Simulation summary

Calculations on Cd₄Hg₂S₄TeSe (P1, no. 1) with HLE16 (remark: doubtful) yield a reciprocal of the direction-averaged inverse hole effective mass of 0.430 m0. Calculations on the potassium thallium fluoride KTl₂F₇ (Cmmm, no. 65) with PBEsol (remark: doubtful) yield a reciprocal of the direction-averaged inverse hole effective mass of 2.550 m0. With r2SCAN, we obtain for the lithium aluminum selenide LiAlSe₂ (I4̄2d, no. 122) (-2.4% uniaxial strain along [100], other dimensions held) a reciprocal of the direction-averaged inverse hole effective mass of 0.600 m0, a ΔE vs. the undeformed cell of 2.523 meV atom⁻¹ and an axial stress under uniaxial loading (tensile positive) of -1.452 GPa. With r2SCAN+rVV10, we obtain for orthorhombic GeS (Pnma, no. 62) (+5.4% shear strain between [100] and [010]) a reciprocal of the direction-averaged inverse hole effective mass of 0.952 m0, a ΔE vs. the undeformed cell of 4.518 meV atom⁻¹ and a τ of 1.252 GPa. Experimentally, unstrained GeS (orthorhombic layered, Pnma) has a hole mass of 2.44 m_e (along c, 77 K, ARPES). With HSE06+D3, we obtain for C6HCl2N3O6 (C2) (at 1.5 GPa) (remark: doubtful) a reciprocal of the direction-averaged inverse hole effective mass of 5.992 m0. Calculations on an ultrathin sheet of Re₂SSeTe₂ (P1̄, no. 2) (3 layers) with r2SCAN+D3(BJ) (remark: doubtful) yield a reciprocal of the direction-averaged inverse hole effective mass of 1.591 m0. Calculations on MgPb2ZnTe4 (Pmm2) with AM05 yield a reciprocal of the direction-averaged inverse hole effective mass of 0.411 m0. Calculations on HfSi₂O₆ (C222, no. 21) (at 5 GPa) with mBJ (remark: doubtful) yield a reciprocal of the direction-averaged inverse hole effective mass of 3.528 m0. Calculations on Ag₄Cd₂SnGeS₈ (Pm, no. 6) with PBEsol yield a reciprocal of the direction-averaged inverse hole effective mass of 0.230 m0 and a formation energy referenced to the Pmn21 phases of Ag₂CdGeS₄ and Ag₂CdSnS₄ of 1.974 meV atom⁻¹. With EV93, we obtain for C7H8S (P21) (+3.6% biaxial strain in the (010) plane, other dimensions held) (remark: doubtful) a reciprocal of the direction-averaged inverse hole effective mass of 6.075 m0. Calculations on the sodium silver aluminum fluoride NaAg₂AlF₆ (Fm3̄m, no. 225) with LDA (remark: doubtful) yield a reciprocal of the direction-averaged inverse hole effective mass of 3.550 m0. With HSE06+D3(BJ), we obtain for In2Sb2TeSe5 (Pm) a reciprocal of the direction-averaged inverse hole effective mass of 0.358 m0 and a formation energy referenced to the R3m phases of InSbTe₃ and InSbSe₃ of 22.38 meV atom⁻¹.